1. Fe₂YAsF₄ [C2, No. 5]: r²SCAN+U largest atom-resolved magnetic moment 3.18 Bohr magnetons, μ_0M 0.00 T, energy gain of the FM state over the most stable alternative spin configuration -93.3 meV per magnetic atom
2. CsRb2BiF6 [Pmmm]: HSE06 optical dielectric constant 2.30, wavenumber of the softest optical phonon -42 cm⁻¹, maximum phonon frequency ω_max 369 cm⁻¹
3. cobalt trifluoride (CoF₃) [C2/m, No. 12]: r²SCAN+U D_calc 3.79 g/cm^3, decomposition energy (negative if stable) 7 meV atom⁻¹; vs observed: CoF3 (hexagonal, R-3c): density 3.88 g/cm³
4. TiIn₂Br₆ [Fm-3m, No. 225]: HSEsol V/N 29.2 Å³ per atom
5. LiScHfO4 [P2/m]: HSE06 calculated E_gap 5.65 eV
6. layered α-lithium aluminate: PET-OMat-S (machine-learned potential) V/N 8.3 Å³ per atom; vs observed: LiAlO2 (P41212): volume 10.52 Å³/atom (diffraction)
7. bismuth telluride (Bi₂Te₃) [R-3m, No. 166], freestanding sheet, 3 layers: LDA cleavage energy E_cl 0.39 J/m2
8. WTa₃C₃ [R3m, No. 160], compare: mixture: LDA LDA equilibrium volume 11.63 Å³ per atom, energy of formation ΔE_f (DFT-LDA) -0.568 eV/atom
9. ZnNb₆Zr [Pmmm, No. 47]: r2SCAN formation energy per atom -0.01 eV/atom
10. rock-salt PbTe [Fm-3m], at 2 GPa: PET-OMAD-S (machine-learned potential) shear modulus (VRH average) 21.26 GPa, VRH-averaged elastic modulus E 56.19 GPa, elastic stiffness constant C11 142.7 GPa, elastic stiffness constant C12 7.33 GPa, elastic stiffness constant C44 7.16 GPa, Poisson's ratio from the Hill-averaged bulk and shear moduli 0.321; vs observed: PbTe (Fm-3m) at ambient pressure: shear modulus 23.1 GPa, Young's modulus 56.9 GPa, C11 107.95 GPa (single crystal, 303.2 K), C12 7.7 GPa (single crystal, 298 K, adiabatic), Poisson's ratio 0.26; PbTe (altaite, Fm-3m) at ambient pressure: C44 13.43 GPa (298 K)
11. Si₂GeN₄ [P1, No. 1], +0.5% uniaxial strain along [010]: r2SCAN static dielectric constant ε_0 8.1
12. MgCaNa₂F₆ [P2₁/c, No. 14]: r2SCAN formation energy per atom -3.58 eV/atom